Q: What does r²SCAN give for Y4In2O (space group P21/m, monoclinic)?
A: The G is 30 GPa and the Young's modulus E is 76 GPa.

Task: estimate the r²SCAN result for Na2LiY2B3N6 (space group Pn-3m, cubic).
Answer: G 54 GPa and Young's modulus E 138 GPa

Task: estimate the r²SCAN result for CaCoGe (space group P4/nmm, tetragonal).
Answer: G 45 GPa and Young's modulus E 110 GPa

Q: What does r²SCAN give for Ti3NbAl2 (space group P-3m1, trigonal)?
A: The G is 68.3 GPa and the Young's modulus E is 174 GPa.

Q: What does r²SCAN give for NdIr2Si2 (space group I4/mmm, tetragonal)?
A: The G is 113 GPa, the Young's modulus E is 277 GPa, the Poisson ratio (ν) is 0.23, the mass density is 11.4 g/cc, the bulk modulus B is 168 GPa and the A_U is 0.24.

Task: estimate the r2SCAN+rVV10 result for Hg3Se2S (space group Cc).
Answer: G 13 GPa and Young's modulus E 35 GPa

Task: estimate the r2SCAN+rVV10 result for Nb2O3F3 (space group P-3m1, trigonal).
Answer: G 54 GPa and Young's modulus E 136 GPa

Task: estimate the r²SCAN result for Zn2SiS2 (space group Cm).
Answer: G 40 GPa and Young's modulus E 103 GPa

Q: What does r²SCAN give for Y2MgZn (space group P4/mmm, tetragonal)?
A: The G is 31.6 GPa, the Young's modulus E is 78.7 GPa, the Poisson ratio (ν) is 0.25, the mass density is 4.45 g/cc, the bulk modulus B is 52.0 GPa and the A_U is 1.6.

Task: estimate the r2SCAN+rVV10 result for AgInGeSe4 (space group I-4).
Answer: G 13.2 GPa, Young's modulus E 34.8 GPa, Poisson ratio (ν) 0.32, mass density 5.31 g/cc, bulk modulus B 32.1 GPa and A_U 1.6

Q: What does r²SCAN give for Sr2Sn(OH)8 (space group P21/c, monoclinic)?
A: The G is 32.8 GPa, the Young's modulus E is 83.0 GPa, the Poisson ratio (ν) is 0.26, the mass density is 3.83 g/cc, the bulk modulus B is 58.3 GPa and the A_U is 0.12.

Task: estimate the r²SCAN result for Li2SiS3 (space group Cmc21, orthorhombic).
Answer: G 19 GPa and Young's modulus E 49 GPa

Q: What does r²SCAN give for HoRuGe (space group Pnma, orthorhombic)?
A: The G is 51 GPa and the Young's modulus E is 137 GPa.

Task: estimate the r2SCAN+D4 result for SbTeSe (space group C2/m, monoclinic).
Answer: G 13 GPa and Young's modulus E 32 GPa

Task: estimate the r²SCAN result for LuCuS2 (space group P3m1, trigonal).
Answer: G 40 GPa and Young's modulus E 103 GPa

Q: What does r²SCAN give for YNbB4 (space group P6/mmm, hexagonal)?
A: The G is 221 GPa, the Young's modulus E is 499 GPa, the Poisson ratio (ν) is 0.13, the mass density is 5.98 g/cc, the bulk modulus B is 224 GPa and the A_U is 0.15.

Q: What does r²SCAN give for La4TaN5 (space group I4, tetragonal)?
A: The G is 69.0 GPa, the Young's modulus E is 174 GPa, the Poisson ratio (ν) is 0.26, the mass density is 7.96 g/cc, the bulk modulus B is 121 GPa and the A_U is 0.17.

Task: estimate the r²SCAN result for C40 TiSi2 (space group P6222).
Answer: G 127 GPa, Young's modulus E 298 GPa, Poisson ratio (ν) 0.17, mass density 4.12 g/cc, bulk modulus B 151 GPa and A_U 0.29
Experiment gives TiSi2 (Fddd) a shear modulus of 116.9 GPa (single crystal, Hill average of Nakamura's measured elastic constants), a Young's modulus of 255.6 GPa (ceramic, 293 K, hot pressed, grain size 20-30 um), a Poisson's ratio of 0.24 and a bulk modulus of 148.9 GPa (single crystal, Hill average of Nakamura's measured elastic constants). Experiment gives TiSi2 (orthorhombic, pseudo-tetragonal) a density of 3.85 g/cm³ (X-ray density).

Task: estimate the r2SCAN+rVV10 result for Mg2HgZnS4 (space group I-42m, tetragonal).
Answer: G 21 GPa and Young's modulus E 58 GPa

Task: estimate the r2SCAN+rVV10 result for Cs2Mg25Te26 (space group P-4m2, tetragonal).
Answer: G 13 GPa and Young's modulus E 35 GPa

Q: What does r²SCAN give for HfAgZn (space group P4/nmm, tetragonal)?
A: The G is 45.1 GPa, the Young's modulus E is 119 GPa, the Poisson ratio (ν) is 0.32, the mass density is 11 g/cc, the bulk modulus B is 112 GPa and the A_U is 2.1.

Q: What does r²SCAN give for LiMgSbO4 (space group P4122, tetragonal)?
A: The G is 58 GPa and the Young's modulus E is 149 GPa.

Q: What does r2SCAN+rVV10 give for C10H11MnO3 (space group P21/m, monoclinic)?
A: The G is 6.5 GPa, the Young's modulus E is 16.6 GPa, the Poisson ratio (ν) is 0.27, the mass density is 1.65 g/cc, the bulk modulus B is 12.0 GPa and the A_U is 0.88.

Q: What does r2SCAN+U give for AgBiCo2F8 (space group Cmmm, orthorhombic)?
A: The G is 15.3 GPa, the Young's modulus E is 43.1 GPa, the Poisson ratio (ν) is 0.41, the mass density is 5.57 g/cc, the bulk modulus B is 79.1 GPa and the A_U is 31.

Q: What does r²SCAN give for Ca2AgZn2 (space group C2/c, monoclinic)?
A: The G is 14.7 GPa, the Young's modulus E is 39.7 GPa, the Poisson ratio (ν) is 0.35, the mass density is 4.60 g/cc, the bulk modulus B is 43.3 GPa and the A_U is 1.8.

Q: What does r²SCAN give for Li8TlPb2BiO12 (space group P2)?
A: The G is 43 GPa and the Young's modulus E is 110 GPa.

Task: estimate the r²SCAN result for Mg6Se5S (space group C2/m, monoclinic).
Answer: G 47.9 GPa, Young's modulus E 116 GPa, Poisson ratio (ν) 0.21, mass density 3.96 g/cc, bulk modulus B 68.0 GPa and A_U 0.01

Task: estimate the r²SCAN result for K2ReH9 (space group P-62m).
Answer: G 9.5 GPa, Young's modulus E 24.5 GPa, Poisson ratio (ν) 0.29, mass density 3.16 g/cc, bulk modulus B 19.4 GPa and A_U 0.05
In the lab, K2ReH9 (P-62m) shows a density of 3.07 g/cm³ (single crystal, observed density).

Task: estimate the r²SCAN result for LiH2PO4 (space group Pna21, orthorhombic).
Answer: G 20 GPa and Young's modulus E 51 GPa

Task: estimate the r²SCAN result for Ti2GeSi3 (space group Pmmn, orthorhombic).
Answer: G 105 GPa, Young's modulus E 249 GPa, Poisson ratio (ν) 0.18, mass density 4.77 g/cc, bulk modulus B 125 GPa and A_U 0.31

Q: What does r²SCAN give for Hf2TiNiRh2Al3 (space group Amm2, orthorhombic)?
A: The G is 70.0 GPa, the Young's modulus E is 184 GPa, the Poisson ratio (ν) is 0.31, the mass density is 8.77 g/cc, the bulk modulus B is 163 GPa and the A_U is 0.93.

Task: estimate the r²SCAN result for ZrPdCuZn (space group F-43m, cubic).
Answer: G 19.8 GPa, Young's modulus E 56.8 GPa, Poisson ratio (ν) 0.43, mass density 8.69 g/cc, bulk modulus B 144 GPa and A_U 0.02